Simulation summary

NiTaF6 (Fm-3m, no. 225), on the lattice of PdTaF6
functional: DFT-PBEsol
electronic DOS in a window of about ±0.2 eV centered on the Fermi energy: 0.668 states/eV per atom
DOS spin polarization near EF: -99.92 %
highest spin magnetic moment among all atomic sites: 0.997 μB

Sc2MgPd4Al (R-3m, no. 166)
functional: DFT-r2SCAN
3d-projected electron count per Sc site in the occupied bands: 1.8
centroid of the occupied Sc 3d PDOS (EF = 0): -2.66 eV
4d-projected electron count per Pd site in the occupied bands: 9.4
centroid of the occupied Pd 4d PDOS (EF = 0): -3.58 eV
3p-projected electron count per Al site in the occupied bands: 2.5
centroid of the occupied Al 3p PDOS (EF = 0): -2.98 eV

Sc2NiIr (Fm-3m, no. 225)
functional: DFT-r2SCAN
remark: metallic, and in good metals electrons carry most of the heat
K/μ: 2.76
longitudinal wave speed cL: 4.99 km/s
shear sound velocity: 2.46 km/s
mean sound speed: 2.77 km/s
θD: 326 K
minimum phonon thermal conductivity: 0.86 W/mK

ordered Mg0.75Zn0.25O (Pm-3m, no. 221)
functional: DFT-r2SCAN
elastic constant C11: 298 GPa
elastic constant C12: 111 GPa
elastic constant C44: 139 GPa

Ag2CdSiS4 (Pmn21), -2.4% biaxial strain in the (010) plane
functional: DFT-PBEsol
remark: doubtful
relative permittivity εr (electronic contribution, averaged over directions): 6.867
directionally averaged long-wavelength refractive index: 2.620

CuAu4Ga (Cmmm)
functional: DFT-r2SCAN
calculated energy gap: 0.0 eV

Ni2InGa2, film with its surfaces parallel to the (10-10) planes, about 11 Å thick (on the ordered crystal's own axes), with Pb for the outermost Ga
functional: DFT-r2SCAN
vacuum work function: 4.1 eV

Ag2SiO3 (P2_12_12_1, no. 19)
functional: DFT-r2SCAN
mean on-site force constant Φii of Ag: 88 N/m
mean on-site force constant Φii of Si: 688 N/m
mean on-site force constant Φii of O: 294 N/m

IO2 (P2_1/c, no. 14)
functional: r2SCAN+rVV10
hole effective mass at 12° from the c axis: 0.80 mₑ
mh* along b: 1.2 mₑ
hole effective mass at 12° from the normal to the bc plane: 1.3 mₑ

ordered BaSe1.5S0.5 (P1, no. 1)
functional: r2SCAN and r2SCAN+rVV10
remark: signs depend on the cell's orientation
electrooptic constant r62: -0.18 pm/V
electrooptic constant r33: 0.14 pm/V
electrooptic constant r41: -0.13 pm/V
electrooptic constant r52: 0.09 pm/V
electrooptic constant r43: 0.08 pm/V
electrooptic constant r32: 0.00 pm/V

P63mc CdS(11-20) on Ia-3 Sc2O3(100)
functional: r2SCAN+rVV10 with HSE06 band edges
VBO (CdS relative to Sc2O3): 1.16 eV
CBO (CdS relative to Sc2O3): -2.33 eV

Ba2EuSbO6 (Fm-3m, no. 225)
functional: DFT-r2SCAN
remark: has imaginary modes; without LO-TO splitting
ω_max(Γ): 747 cm^-1

amorphous HfSiO4, Nb on Si's site, mean over sites, Fermi level at the valence band's top, against bcc Nb and Si
functional: DFT-r2SCAN
remark: the same calculation in HSE06 failed its lab check; a learned potential made the glass
E_f (q = +1): -1.39 eV
E_f (q = 0): 1.77 eV
E_f (q = -1): 5.63 eV

Ti3Si (P4_2/n, no. 86)
functional: DFT-r2SCAN
one-dimensional r.m.s. amplitude of vibration of titanium atoms at 0 K: 0.044 Å
one-dimensional r.m.s. amplitude of vibration of silicon atoms at 0 K: 0.046 Å

RbErZnTe3 (Cmcm, no. 63)
functional: r2SCAN+rVV10 shifted to the HSE06 gap
index of refraction along a at a wavelength of 589 nm: 2.94
index of refraction along b at a wavelength of 589 nm: 2.64
nc(589 nm): 2.88

Fe7Al2 (P-3m1)
functional: DFT-r2SCAN
mean atoms-in-molecules (AIM) basin volume for Fe: 13.4 Å^3
mean atoms-in-molecules (AIM) basin volume for Al: 7.5 Å^3

Sm6Co2In (Immm)
functional: DFT-r2SCAN
5d-projected electron count per Sm site in the occupied bands: 2.2
centroid of the occupied Sm 5d PDOS (EF = 0): -1.41 eV
3d-projected electron count per Co site in the occupied bands: 7.9
centroid of the occupied Co 3d PDOS (EF = 0): -1.72 eV
5s-projected electron count per In site in the occupied bands: 1.2
centroid of the occupied In 5s PDOS (EF = 0): -5.63 eV

Sr2InTaO6 (C2/m, no. 12), In monovacancy
functional: DFT-HSE06
remark: further charges may be stable
transition level (3+/+) above Ev: 1.22 eV
transition level (3+/+) below Ec: 4.50 eV
transition level (+/3−) above Ev: 1.56 eV
transition level (+/3−) below Ec: 4.16 eV

CoTe2 (P-3m1), Te 3d core level, reference: NiTe2, in space group 164
functional: DFT-r2SCAN
Fermi-referenced EB: 572.38 eV
shift in binding energy: -0.24 eV
initial-state BE shift: -0.35 eV
BE shift due to core-hole screening: 0.11 eV

ScCoCuSi2 (I-4m2, no. 119)
functional: DFT-r2SCAN
3d-projected electron count per Sc site in the occupied bands: 2.0
centroid of the occupied Sc 3d PDOS (EF = 0): -2.30 eV
3d-projected electron count per Co site in the occupied bands: 7.9
centroid of the occupied Co 3d PDOS (EF = 0): -2.35 eV
3d-projected electron count per Cu site in the occupied bands: 9.7
centroid of the occupied Cu 3d PDOS (EF = 0): -4.30 eV

SrAg2 (Imma)
functional: DFT-r2SCAN
bulk resistivity at room temperature: 10 μΩ-cm

ZrSe3 (P2_1/m, no. 11), +0.8% uniaxial strain along [001]
functional: GFN1-xTB (tight binding)
remark: doubtful: it relaxed to a cell whose proportions differ from the given one's by over 8%
atomic volume: 22 Å3/atom
experimental value: unstrained ZrSe3 (P21/m): volume 23.74 Å³/atom (diffraction)

KAl2NbO6 (R3)
functional: DFT-PBEsol
static dielectric constant κ: 13

SrLaGaO4 (I4mm, no. 107), Mg-on-Ga substitution
functional: r2SCAN with HSE06 band edges
remark: further charges may be stable
acceptor level (0/−) above Ev: 0.90 eV
acceptor level (0/−) below Ec: 3.89 eV

Sr2Ca6Ir (Fm-3m, no. 225)
functional: DFT-r2SCAN
remark: metallic, and in good metals electrons carry most of the heat
electron thermal conductivity ke at 300 K (WF law): 29 W/mK
K/μ: 1.72
longitudinal wave speed cL: 3.30 km/s
shear sound velocity: 1.89 km/s
mean sound speed: 2.10 km/s
θD: 180 K
minimum phonon thermal conductivity: 0.33 W/mK

La10Si8O3 (P6/mmm)
functional: DFT-r2SCAN
5d-projected electron count per La site in the occupied bands: 1.9
centroid of the occupied La 5d PDOS (EF = 0): -2.63 eV
4f-projected electron count per La site in the occupied bands: 0.2
centroid of the occupied La 4f PDOS (EF = 0): -2.27 eV
3p-projected electron count per Si site in the occupied bands: 2.9
centroid of the occupied Si 3p PDOS (EF = 0): -2.52 eV

Tm5S7 (C2/m, no. 12)
functional: DFT-r2SCAN
formation enthalpy: -2.4 eV atom⁻¹

Ra2CrNbO6 (Fm-3m, no. 225)
functional: r2SCAN+U
maximum spin moment within an atomic sphere: 2.48 μB

Ta3RhBe8 (P3m1, no. 156)
functional: DFT-r2SCAN
5d-projected electron count per Ta site in the occupied bands: 3.9
centroid of the occupied Ta 5d PDOS (EF = 0): -2.29 eV
4d-projected electron count per Rh site in the occupied bands: 8.0
centroid of the occupied Rh 4d PDOS (EF = 0): -3.67 eV

NiAs-type ZrTe
functional: MS2
remark: doubtful
average vF: 3.222 10⁵ m/s

M-YTaO4 (C2/c), +1% uniaxial strain along [100]
functional: PBE0
lowest optical phonon frequency at Γ (imaginary shown as negative): 111.9 cm^-1

LiInI4 (P21/c)
functional: r2SCAN+rVV10
formation enthalpy: -0.9 eV atom⁻¹